crystal  symmetry  system  theory  remark  calculated band gap [eV]  experiment
HfGeO4 (hafnium germanate)  I4_1/amd  -  DD-r²SCANH with spin-orbit coupling  -  7.45  -
Ag3NbTe4  P-43m  -  GW (G0W0 from r²SCAN)  -  1.83  -
Cu2InGaTe4  I-4  -  r²SCAN+rVV10  -  0.64  Cu2InGaTe4 (alloy, I-42d): band gap = 1.27 eV (film, optical absorption)
V6SnSb  Pm-3  -  r²SCAN  -  0.00  -
K8Os3Nb5O24  I4/mmm  -  r²SCAN  -  0.00  -
Fr2ScF5  P4/mmm  -  HSE  -  7.77  -
YInSi  Cmcm  -  HSE  -  0.00  -
CaPtAl6  P4/mmm  -  r²SCAN  -  0.00  -
KH5  Imm2  -  HSE  -  4.06  -
WTiC  P-3m1  -  r²SCAN  -  0.00  -
Cu2AlGaS4  P2221  2 + 2 superlattice  HSE  -  2.61  -
ZnInGaGeN4  Pm  keeping the ZnInGaSnN4 lattice  HISS+SOC  -  1.74  -
MnAlBSnO6  R3  keeping the HgAlBSnO6 lattice  r²SCANh  doubtful: a control may not isolate what it is meant to, or may not be quite as described  2.72  -
Na3Sc3Ga2N6  P-6  +0.8% biaxial strain in the (0001) plane  HSE  -  0.77  -
Ba2LaBiO6  C2/m  -  GW (G0W0 from r²SCAN)  -  3.90  band gap = 1.6 eV (optical absorption)
La3Y2Au3  -  (001) film, about 11 Å thick (on the ordered crystal's own axes), with Sc for the outermost Y  HSE  -  0.00  -
LaPdGa  Pnma  -  r²SCAN  -  0.00  -
Mn4AlGe  Pmc2_1  -  r²SCAN  -  0.00  -
BaPtSe6  P-1  -  GW (G0W0 from HSE06)  -  2.19  -
AgTaO3  Pm-3m  on the lattice of KTaO3  HSE  -  3.41  -
Li2Pd2Be  Pm  -  r²SCAN  -  0.00  -
ordered Mg0.75Zn0.25Te  P-43m  -  GW (G0W0 from r²SCAN)  -  3.49  -
marcasite cobalt disulfide  -  -  r²SCAN+rVV10  -  0.00  CoS2 (Pa-3): band gap = 0 eV (a metal, no gap)
Cs3NaOs2O9  P6_3/mmc  -  HSE  -  0.91  -